Simulation summary

DFT-PBEsol predicts that BaHfAs2O8 in C2/m has a G_VRH of 32.18 GPa, a VRH-averaged elastic modulus E of 79.81 GPa, an isotropic Poisson ratio (VRH) of 0.240, a speed of sound (longitudinal, polycrystalline) of 4.252 km/s and a polycrystalline shear wave velocity of 2.487 km/s.

DFT-r2SCAN predicts that K2ZrSi3O9 in P6_3/m has a calculated band gap of 5.63 eV.

r²SCAN+rVV10 gives Ba6SrBi3F8 in P4/mmm a lowest of the three principal plasma energies of 0.03 eV, a median-to-maximum ratio of the plasma frequencies along the three principal axes of 1, a solar absorptance of a flat surface of 53 %, a visible light transmission (VLT) at 10 nm film thickness of 97 %, a plasmonic quality factor −ε1/ε2 at 633 nm of 0.00 and a reflectivity R(λ = 633 nm) of 55 %.

DFT-r2SCAN predicts that TlY(SO4)2 in C2/m has an energy above hull (E_hull) of 20 meV atom⁻¹, a cohesive energy of 4.95 eV/atom, a mass per unit volume of 3.95 g/cm³ and a DFT+SOC formation energy of -2.033 eV/atom.

DFT-r2SCAN predicts that AgZnF3 in Cmcm has a density of states effective mass for electrons of 0.48 m₀, a conduction-band effective DOS at 300 K of 8.4e+18 cm⁻³, an energy of the next conduction band above the lowest one of 2.51 eV, an effective hole mass of 9.7 m₀, a mdh* of 13 m₀ and an effective density of states for holes at T = 300 K of 1.2e+21 cm⁻³.

r²SCAN+rVV10 predicts that C23H38N2O in C2 has a modulus of the nitrogen nuclear quadrupole coupling e²Qq/h of 5.13 MHz and a frequency of the uppermost N NQR line of 3.91 MHz.

r²SCAN+rVV10 with HSE06 band edges predicts that Ta2O5(110)/La2SiO5(100) has a valence band discontinuity ΔEv (positive if higher in Ta2O5) of 0.03 eV and a conduction band discontinuity ΔEc (positive if higher in Ta2O5) of -1.52 eV.

r²SCAN, for its lowest face gives Ti2In2N in R-3m a surface formation energy per unit area of 0.80 J/m^2 and a Φ of 3.97 eV.

PET-OMat-S (machine-learned potential) gives LuFeO3 in R-3c (remark: doubtful: the cell is unstable against strain in DFT) an elastic stiffness coefficient c11 of -144.1 GPa, an elastic stiffness coefficient c12 of 605.0 GPa, an elastic stiffness coefficient c13 of 72.39 GPa, an elastic stiffness coefficient c33 of 221.0 GPa and an elastic stiffness coefficient c44 of 53.65 GPa.

DFT-HSE06 predicts that C18H14BrN in P1 has a calculated band gap of 3.92 eV.

DFT-PBEsol gives CrAs2 (chromium diarsenide) in Pnnm (moments alternating up-down-up-down) a density of states N(E) averaged over approximately EF ± 0.4 eV of 0.558 states/eV per atom, a maximum atom-resolved spin moment of 1.767 Bohr magnetons and an energy relative to the ferromagnetically initialized state of 78.23 meV per Cr atom.

DFT-r2SCAN predicts that La3IrPt in C2/m has a density of states at the Fermi level of 0.67 per eV per atom.

r²SCAN+rVV10 gives VS2 (vanadium(IV) sulfide) in P6_3/mmc an electron affinity of the monolayer of 5.82 eV, a net magnetic moment of the monolayer of 1 μB per formula unit, a layer thickness d (between outermost atomic centres) of 2.96 Å, a relaxation strain of the exfoliated layer of 0.0 %, a bulk interlayer spacing of 6.10 Å and a shortest interatomic distance between layers of 3.63 Å.

DFT-HSE06 predicts that Zr3Cu4Si2 in P-62m (on the lattice of Zr3Cu4Ge2) has a density of states N(E) averaged over approximately EF ± 0.2 eV of 0.312 states/eV per atom.

DFT-r2SCAN gives TmCr2Si2 in I4/mmm a bulk modulus K of 105 GPa.

Measurements on unstrained BN (F-43m) find a volume of 5.91 Å³/atom (diffraction). r²SCAN+rVV10 gives r-BN in R3m (-1.5% biaxial strain in the (0001) plane) a volume per atom of 8.5 Å^3/atom.

DFT-r2SCAN predicts that LaPt2AlSi in P4/nmm has a plasma frequency of 4.62 eV, a r.m.s. Fermi speed of 5.08 ×10⁵ m/s, a ρλ of 12.6 ×10⁻¹⁶ Ω m², a minimum plasma energy ħω_p of 3.19 eV, a maximum plasma frequency of 5.18 eV and a product of resistivity and electron mean free path along the most favourable axis of 10.1 ×10⁻¹⁶ Ω m².

r²SCAN with HSE06 band edges predicts that a vacancy on the Mg sublattice (V_{Mg}) in La2MgPtO6 in P2_1/c (defect formation energy minimized over growth conditions) (remark: further charges may be stable) has an E_f(q = -1, EF = E_VBM) of 3.02 eV and an E_f(q = -2, EF = E_VBM) of 3.71 eV.

r²SCAN+rVV10 predicts that C3H3F3NNaO3S in Pnma has a mdh* of 7.8 m₀, an effective density of states for holes at T = 300 K of 5.5e+20 cm⁻³ and an energy offset between the first and second valence bands of 0.00 eV.

DFT-r2SCAN gives Ca2AlSn2 in C2/m an imaginary part of the interband dielectric function at 0.5 eV of 39, an imaginary part of the interband dielectric function at 0.75 eV of 29, an imaginary part of the interband dielectric function at 1 eV of 23, an imaginary part of the interband dielectric function at 1.25 eV of 15, an imaginary part of the interband dielectric function at 1.5 eV of 18 and an imaginary part of the interband dielectric function at 2 eV of 19.

r²SCAN+rVV10 predicts that I4/m Zr5Te4(110) on P-3m1 Rb2PtC2(10-10) (remark: this method failed a lab check: work of separation) has an ideal work of separation of 0.36 J/m^2.

When unstrained ZnO (zincite, P63mc) is measured, the density is 5.6 g/cm³ (synthetic). DFT-r2SCAN gives zinc blende ZnO ((110) in-plane biaxial strain of -1.6%) a mass per unit volume of 5.779 g/cm³, an average nearest-neighbor distance of 1.966 Å, a shortest Zn–X distance (X in the first shell) of 1.966 Å, a longest Zn–X distance (X = first-shell neighbor) of 1.967 Å and an out-of-plane strain normal to (110) of 1.620 %.

DFT-r2SCAN gives the (10-11) surface of Mn2S3 (dimanganese trisulfide) in R-3 (outermost layer half a layer of S, subsurface half a layer of Mn, half a layer of S and S) a surface energy per unit area of 0.52 J/m^2.

r²SCAN+rVV10 gives Nd3Se4 in I-43d an orbital-resolved DOS at EF for Nd 5d (eV⁻¹ per Nd atom) of 1.33 and an orbital-resolved DOS at EF for Se 4p (eV⁻¹ per Se atom) of 0.12.

DFT-r2SCAN gives CaEu(CN2)Cl2 in Cm a calcium electric field gradient (Vzz) of 1.27 ×10²¹ V/m², an EFG asymmetry parameter η at the Ca site of 0.82, a modulus of the calcium nuclear quadrupole coupling e²Qq/h of 1.25 MHz, a frequency of the uppermost Ca NQR line of 0.249 MHz, a europium electric field gradient (Vzz) of 4.29 ×10²¹ V/m² and an EFG asymmetry parameter η at the Eu site of 0.04.

r²SCAN+rVV10 shifted to the HSE06 gap predicts that C13H9ClN2O2 in P21 has a refractive index at 589 nm in a direction 15° from the a axis of 1.66, a refractive index nb at 589 nm of 2.13 and a n at 589 nm along the indicatrix axis 11° from the crystallographic c axis of 2.73.

DFT-r2SCAN predicts that Si3Ge2Sn in Cm has a calculated Eg (direct) of 0.737 eV.

DFT-r2SCAN gives Ba3Ag2Ga4 in C2/m an orbital-resolved DOS at EF for Ba 5d (eV⁻¹ per Ba atom) of 0.52, an orbital-resolved DOS at EF for Ag 4d (eV⁻¹ per Ag atom) of 0.063, an orbital-resolved DOS at EF for Ga 4s (eV⁻¹ per Ga atom) of 0.030 and an orbital-resolved DOS at EF for Ga 4p (eV⁻¹ per Ga atom) of 0.58.

r²SCAN+rVV10 predicts that Tl2CeAg2S4 in C2/m has a ratio of bulk to shear moduli (K/G) of 2.51, a speed of sound (longitudinal) of 3.22 km/s, a S-wave velocity VS of 1.64 km/s, a Debye velocity of 1.84 km/s, a Debye temperature (ΘD) of 190 K and a minimum lattice thermal conductivity κ_min of 0.43 W/(m K).

HSE06+BSE predicts that SrLa2SnO6 in R3 (4 GPa) (remark: doubtful) has an electron–hole binding energy of the lowest direct excitonic state of 0.642 eV, an EX (lowest bright state) of 5.031 eV and an index of refraction n at a wavelength of 589 nm accounting for electron-hole attraction of 2.024.

DFT-HSE06 gives AgNb3O8 in Cm a calculated band gap of 3.21 eV.

r²SCAN+rVV10 predicts that C6H8N10S2Zn in P-1 has an energy above hull (E_hull) of 295 meV atom⁻¹, a cohesive energy of 4.42 eV/atom and a mass per unit volume of 1.88 g/cm³.